The first ionization energy of niobium (Nb) is 6.76 eV.

The first ionization energy of iron (Fe) is 7.90 eV.

The first ionization energy of tin (Sn) is 7.34 eV.

The first ionization energy of bismuth (Bi) is 7.29 eV.

For europium (Eu), the first ionization energy is 5.67 eV.

The measured first ionization energy of argon (Ar) is 15.76 eV.